Computed values

In₂BP₂As (I-4m2)
functional: LDA
lowest optical phonon at the zone centre (negative if imaginary): 45.84 cm⁻¹

CrCo₅Ge₂ (P4/mmm)
functional: PBE
largest atomic moment: 2.07 μB
magnetisation: 1.00 T
size of the spin polarisation at Fermi level: 6 %
lead of parallel spins over the best other order: 65 meV per magnetic atom

Ni2Mn5O12 (P-1)
functional: PBE
density: 5.07 g/cm³
energy above competing phases: 25 meV/atom

Nb (Im-3m), at 6 GPa
functional: WC
density of states within about 0.2 eV of the Fermi level: 1.450 states/eV per atom
mean Fermi velocity: 5.840 10⁵ m/s
Drude plasma energy (mean over directions): 9.672 eV
resistivity times mean free path, ρλ (mean over directions): 3.749 10⁻¹⁶ Ω m²
experiment: Nb (Im-3m) at ambient pressure: plasma energy = 7.91 eV (from infrared Drude fit, optical), product of resistivity and mean free path = 3.7 10⁻¹⁶ Ω m² (the empirical constant of Goodman and Kuhn)